1. CuPt-ordered InGaAs$_{2}$ [R3m, #160]: PBEsol lowest q = 0 optical phonon frequency ν$_{opt}$ (minus sign if imaginary) 45.77 cm^-1
2. OsO2 [P42/mnm]: PBEsol volume per atom 10.6 A^3/atom; vs experimental value: volume 10.75 Å³/atom (diffraction)
3. L12 Pt3Sn [Pm-3m]: r²SCAN (remark: doubtful: it includes the strain energy of another functional's geometry) E$_{f}$ -0.40 eV/atom; vs experimental value: formation enthalpy -200 kJ/mol (at 298 K, by direct calorimetry)
4. chalcopyrite CuInS$_{2}$: PET-OMAD-S (machine-learned potential) (remark: without LO-TO splitting) highest-frequency Γ mode without LO–TO splitting 313 cm^-1; vs experimental value: highest zone-centre phonon 328 cm⁻¹ (infrared spectroscopy)